formula & symmetry & system & method & remark & result & measured \\
\hline
chalcopyrite MgSiAs2 & I-42d & molybdenum atom occupying a magnesium lattice site (Mo_Mg), 1 in every 10 substituted & ωB97X & - & calculated largest gap near EF 5.461 eV; calculated gap between the highest occupied and lowest unoccupied levels 5.461 eV & undoped MgSiAs2 (I-42d): band gap 1.83 eV \\
C6H20Cl4N4 & C2/m & - & r2SCAN+rVV10 & - & electron band mass 4.60 m₀ & - \\
glassy Zr0.6Ta0.14B0.26 & - & - & r2SCAN & a learned potential made the glass; this method failed its lab check & total thermal conductivity at 600 K 8.76 W/mK & - \\
LaGaSe2 & P2_1 & under biaxial strain of +2% in the (001) plane & PBEsol & - & volume per atom 24.7 Å³/atom & - \\